DFT results

DFT-PBEsol predicts that WTaNb2C4 (space group P4/mmm) (remark: without LO-TO splitting) has a highest optical phonon frequency at Γ of 620 cm⁻¹. DFT-PBE predicts that a (001) film of Sr2MnO4 (about 12 Å thick, with Ba for the outermost Sr) has a net magnetic moment μ of 0.43 μB/atom. DFT-r2SCAN gives NbWC (space group P4/nmm) a D_calc of 12.18 g cm⁻³, a mean nearest-neighbour distance of 2.099 angstrom and an a of 3.214 angstrom. r2SCAN+rVV10 predicts that CsZnPSe4 (space group I222) has a calculated Kane energy parameter of the lowest vertical band-to-band transition of 0.01 eV. r2SCAN+rVV10 predicts that CsCu3S2 (space group P-3m1) has a volume per atom of 26.2 Å^3/atom. DFT-PBEsol predicts that Rh2CuAl (space group P4/mmm) has a D_calc of 9.602 g cm⁻³, a mean nearest-neighbour distance of 2.553 angstrom, an a of 4.165 angstrom, a unit cell dimension c of 2.955 angstrom and an average distance from the Rh site to its 12 nearest neighbors of 2.684 angstrom. r2SCAN+D4 gives Ge3Si2Te5 (space group Cm) an exfoliation energy normalised by in-plane area of 21.2 meV/Å^2 and an E_exf (no vdW term) of 10.4 meV/Å^2. DFT-r2SCAN gives calcium dibromide (space group Pnma) a net magnetic moment μ of 0.00 μB/atom. Measurements on NiHg4 (Im-3m) find a formation enthalpy of -2.4 kcal/mol. DFT-r2SCAN gives NiHg4 (space group Im-3m) a ΔE_f of -0.01 eV per atom. DFT-r2SCAN predicts that Co9P (space group C2/m) has a volume per atom of 10.8 Å^3/atom. DFT-r2SCAN gives rock-salt tantalum(II) oxide a net magnetic moment μ of 0.00 μB/atom. Experimentally, LaNi2 (Fd-3m) has a = 7.353 Å (diffraction). DFT-PBEsol gives C15 LaNi2 (space group Fd-3m) a D_calc of 9.001 g cm⁻³, a mean nearest-neighbour distance of 2.704 angstrom, an a of 7.232 angstrom and an average distance from the Ni site to its 6 nearest neighbors of 2.557 angstrom.